Simulation summary

Measurements on PbSe (Fm-3m) find a volume of 28.71 Å³/atom (diffraction). When PbSe (space group I4/mmm) is calculated with LDA, the mean atomic volume is 27.7 A^3/atom.
When LiVTe2 (space group P63/mmc) (on the lattice of LiNbTe2) is calculated with PBEsol+DMFT, the max. long-lived d moment (PM state) is 0.718 μB and the max. instantaneous d moment is 2.177 μB.
When La4Ge5Si2 (space group P2/m) is calculated with r²SCAN, the lanthanum 5d occupation number per atom is 2.2, the occupied La 5d band centre relative to EF is -2.44 eV, the lanthanum 4f occupation number per atom is 0.2, the occupied La 4f band centre relative to EF is -1.63 eV, the germanium 4s occupation number per atom is 1.4 and the occupied Ge 4s band centre relative to EF is -8.37 eV.
When Lu on Rb's site in RbLuO2 (space group R-3m) is calculated with HSE06 (remark: further charges may be stable), the charge-state transition level (2+/+) referenced to the VBM is 4.37 eV, the charge-state transition level (2+/+) under the CBM is 0.65 eV, the charge-state transition level (+/0) referenced to the VBM is 4.75 eV and the charge-state transition level (+/0) under the CBM is 0.27 eV.
When La2Ir4SnAs3 (space group P-4m2) is calculated with r²SCAN, the formation energy per atom is -0.79 eV atom⁻¹.
We ran r²SCAN on Y2Al2GeSi (space group Amm2) and found that its (ρλ)_max (worst transport axis) is 32.6 ×10⁻¹⁶ Ω m².
We ran r²SCAN+U on BaMn6O12 (space group C2/m) and found that its electron DOS effective mass is 6.1 m_0, its effective density of states for electrons at T = 300 K is 3.8e+20 cm^-3, its energy of the next same-spin conduction band above the lowest conduction band is 0.01 eV, its hole eff. mass is 26 m_0, its valence-band density-of-states effective mass is 16 m_0 and its effective DOS Nv (T = 300 K) is 1.5e+21 cm^-3.
When C14H38N8NiO12 (space group P-1) is calculated with r²SCAN+rVV10, the electron DOS effective mass is 8.2 m_0, the effective density of states for electrons at T = 300 K is 5.9e+20 cm^-3, the energy of the next same-spin conduction band above the lowest conduction band is 0.07 eV, the energy distance to the bottom of the conduction band of opposite spin is 0.01 eV, the hole eff. mass is 19 m_0 and the valence-band density-of-states effective mass is 7.5 m_0.
When ScRuIn3 (space group Pm-3m) is calculated with r²SCAN, the indium 5p occupation number per atom is 2.1 and the occupied In 5p band centre relative to EF is -3.42 eV.
We ran r²SCAN+rVV10 on YAlSiTe (space group P3m1) and found that its shear modulus is 37 GPa and its modulus of elasticity is 94 GPa.
We ran r²SCAN on Ni2Rh4Sn2B (space group I4/mmm) and found that its CIELAB lightness is 83, its CIELAB red-green coordinate a* is -2, its CIELAB b* (+ yellow, − blue) is 7 and its C* is 7.
When CaAgBi2 (space group P4/mmm) is calculated with r²SCAN+rVV10, the ⟨V_Bader⟩(Ca) is 14.3 Å3, the ⟨V_Bader⟩(Ag) is 24.1 Å3 and the ⟨V_Bader⟩(Bi) is 33.7 Å3.
When RbBaHgBi (space group F-43m) is calculated with HSE06, the theoretical min. direct gap is 1.43 eV, the theoretical E_gap with SO coupling is 0.71 eV and the theoretical lowest direct bandgap including spin-orbit interaction is 0.79 eV.
We ran BEEF-vdW on Pt2PbSi2 (space group P63/mmc) and found that its mean atomic volume is 19.9 A^3/atom.
We ran r²SCAN on Na4PbCl6 (space group Cmcm) and found that its convex hull distance ΔE_hull is 12 meV per atom, its atomization energy per atom is 3.25 eV atom⁻¹, its mass per unit volume is 3.26 g cm⁻³ and its ΔEf with SOC is -1.865 eV atom⁻¹.
We ran r²SCAN on La2InSbO7 (space group Imma) (at 300 K) and found that its ω at 50% κph accumulation (100 nm grains) is 76 cm-1 and its ω at 90% κph accumulation (100 nm grains) is 240 cm-1.
We ran r²SCAN+rVV10 on the α-W(111)/trigonal Pd3P2S8(0001) interface (remark: this method failed a lab check: work of separation) and found that its separation work is 3.10 J/m^2.
When Sc2NiSi4 (space group Ibam) is calculated with PBEsol, the mean atomic volume is 16.3 A^3/atom.
When La2Pd4InP3 (space group P-4m2) is calculated with r²SCAN, the optical dielectric constant (real part, 633 nm) is 4.9 and the imaginary part of the dielectric function at 633 nm is 14.
We ran r²SCAN on the (11-2) surface plane of BaSi(PO4)2 (space group C2/m) (O termination above O and 2 O) and found that its γ_surf is 0.69 J/m^2.
When Bi6TeO12 (space group R-3) (at 600 K) is calculated with r²SCAN+rVV10, the phononic part of the thermal conductivity is 1.5 W m-1 K-1, the phonon thermal conductivity of the isotopically pure crystal is 1.5 W m-1 K-1, the κ_lat (grain size 100 nm) is 1.3 W m-1 K-1, the phonon thermal diffusivity is 0.57 mm²/s, the CV per unit volume is 2.57 MJ/(m³ K) and the heat-capacity-weighted relative anharmonic linewidth (% of phonon frequency) is 8.0.
When TaCr4Al (space group F-43m) is calculated with r²SCAN, the interband ε2 at 0.5 eV is 22, the interband ε2 at 0.75 eV is 50, the interband ε2 at 1 eV is 50, the interband ε2 at 1.25 eV is 55, the interband ε2 at 1.5 eV is 64 and the interband ε2 at 2 eV is 34.
We ran r²SCAN+rVV10 on BaCeAgS3 (space group Cmcm) and found that its conduction-band effective mass along a is 0.74 m_0, its electron effective mass along [010] is 1.1 m_0 and its c-axis electron effective mass is 1.5 m_0.
When the (110) surface of InAlBi2 (space group I-42d) (4.6 Å film) is calculated with rev-vdW-DF2 (remark: doubtful: it includes the strain energy of another functional's geometry), the γ_surf is 0.38 J/m^2.
We ran HSE06 on PtSnS (space group Pca21) and found that its theoretical min. direct gap is 1.23 eV, its theoretical E_gap with SO coupling is 1.03 eV and its theoretical lowest direct bandgap including spin-orbit interaction is 1.22 eV.
We ran HSE06 on the Ti(i) defect in glassy O71.43Ta28.57 (mean over sites) (remark: this method missed its lab check; a learned potential made the glass; only 3 of 6 sites gave a value) and found that its vertical trap level above the valence band edge for q = +1 → +2 is 3.24 eV, its unrelaxed charge transition level, energy below E_CBM, +1 → +2 in the +1 geometry is 1.70 eV, its vertical trap level above the valence band edge for q = 0 → +1 is 3.91 eV and its unrelaxed charge transition level, energy below E_CBM, 0 → +1 in the 0 geometry is 0.94 eV.
When CaLaRu2Sn2 (space group P4mm) (+1.5% biaxial strain in the (001) plane) is calculated with r²SCAN, the lowest optical phonon frequency at Γ (imaginary shown as negative) is 77.48 cm-1.
We ran GFN1-xTB (tight binding) on Ga2InPAs2 (space group P3m1) (+1.5% biaxial strain in the (0001) plane) and found that its mean atomic volume is 24.7 A^3/atom.
When Sr2InWO6 (space group P21/c) is calculated with HSE06, the maximum absolute local magnetic moment on W (atomic-sphere integration) is 0.42 μB.
When Co4As3P (space group Pm) is calculated with r²SCAN, the phosphorus 3p occupation number per atom is 3.6 and the occupied P 3p band centre relative to EF is -5.08 eV.
We ran r²SCAN on the N(S) defect (next to 1 Ca and 5 Sr) in Sr3CaS4 (space group Cmmm) (1 in 16) and found that its total magnetic moment per cell is 1 μB.
As measured, ThOSe (P4/nmm) has a band gap of 1.65 eV (single crystal, single-crystal optical absorption). We ran HSE06, corrected for spin-orbit coupling on ThOSe (space group P4/nmm) and found that its theoretical band gap is 1.29 eV.